Computed values

tetragonal Sr8CoIrAu2 intermetallic (space group I4/mmm, No. 139)
functional: HSE
computed band gap: 0.0 eV

rhombohedral ZnLa2PbO6 (zinc lanthanum lead oxide) (space group R-3, No. 148)
functional: r²SCAN
computed band gap: 1.9 eV

rhombohedral Ba2BiI (barium bismuth iodide) (space group R-3m, No. 166)
functional: HSE
computed band gap: 1.4 eV

cubic Laves phase titanium diberyllide
functional: r²SCAN
computed band gap: 0.0 eV
experiment: band gap 0 eV (a metal, no gap)

Cs5KF6 (space group C2/m)
functional: HSE
computed band gap: 7.3 eV

monoclinic CaSb2O4 (space group C2/m, No. 12)
functional: HSE
computed band gap: 3.7 eV

KYbP3O9 (space group P-6c2)
functional: r²SCAN
computed band gap: 0.0 eV

rhombohedral HfTa2Mn9 intermetallic (space group R-3m, No. 166)
functional: r²SCAN
computed band gap: 0.0 eV

monoclinic Sc2O2Te (space group P2_1/m, No. 11)
functional: HSE
computed band gap: 1.8 eV

MnHCl3 (space group P-1)
functional: r2SCAN+U+rVV10
computed band gap: 4.0 eV

monoclinic LaWO4Br (space group C2/m, No. 12)
functional: HSE
computed band gap: 3.8 eV

α-quartz SiO2 (space group P3221), at 4 GPa
functional: DD-RSH-CAM
computed band gap: 11.1 eV
experiment: SiO2 (quartz, P3121) at ambient pressure: band gap 9.0 eV (approximate)

hexagonal ZrNiCdAl intermetallic (space group P-6m2, No. 187)
functional: LDA
computed band gap: 0.0 eV

Li5AuO4 (space group C2/m)
functional: LC-ωPBE
computed band gap: 9.4 eV

tetragonal MgMnP (magnesium manganese phosphide) (space group P4/nmm, No. 129)
functional: HSEsol
computed band gap: 0.0 eV

WNb2S6 (space group P-6m2)
functional: HSE06+D3(BJ)
computed band gap: 0.0 eV